Computed values

cubic antiperovskite Sr3SiO in Pm-3m was studied in N12, where its calculated E_gap equals 0.00 eV. Experiment gives Sr3SiO (Pnma) an optical gap of 0.84 eV (from a Tauc plot for a direct gap, at room temperature, by diffuse reflectance, on a pressed powder).
The (100) facet of AlAu2La2 in P4/mbm (11.8 Å film) was studied in optB88-vdW, where its calculated E_gap equals 0.00 eV.
Within DFT-HSE06, CrMnKSe3 in P21/m is found to have a calculated E_gap of 1.87 eV.
Ta2Sc4C3S3 in C2/c was studied in DFT-r2SCAN, where its calculated E_gap equals 0.00 eV.
MgBeO2 in Cm was studied in DFT-HSE06, where its calculated E_gap equals 6.18 eV.
Within DFT-HSE06, ThAuRbSe3 in Cmcm is found to have a calculated E_gap of 2.45 eV.
CsRbCa2Bi2 in P4mm was studied in r²SCAN+D3(BJ), where its calculated E_gap equals 1.43 eV.
Mg3SrSiN4 in I41/a (on the r2SCAN structure) was studied in G0W0@r²SCAN, where its calculated E_gap equals 4.32 eV. Experimentally, it has a band gap of 3.9 eV (approximate).